Computed values

Q: What does LDA give for Sr2CaF6 [P-3m1]?
A: The static relative permittivity is 7.

Task: estimate the r2SCAN+rVV10 result for orthorhombic zirconyl carbonate [Amm2].
Answer: static relative permittivity 18

Q: What does r2SCAN give for cubic boron nitride [F4̄3m] (at p = 4.5 GPa)?
A: The static relative permittivity is 7.
In the lab, BN (F-43m) at ambient pressure shows a static permittivity of 7.1 (300 K, infrared reflectivity).

Task: estimate the r2SCAN result for Lu2Zr3O9 [P1].
Answer: static relative permittivity 33

Q: What does PBEsol give for tetragonal SrMg₂N₂ [P4mm] (uniaxial strain ∥ [100]: -0.5%)?
A: The static relative permittivity is 23.

Task: estimate the HSE06 result for glaserite K₁.₅Na₀.₅SO₄.
Answer: static relative permittivity 9

Task: estimate the PBEsol result for ferroelectric LiTaO3 [R3c].
Answer: static relative permittivity 40
When it is measured, the static permittivity is 45 (single crystal).

Task: estimate the r2SCAN result for tetragonal cerium(IV) oxide [I4₁/amd].
Answer: static relative permittivity 22
Experimentally, CeO2 (cubic, Fm-3m) has a static permittivity of 26.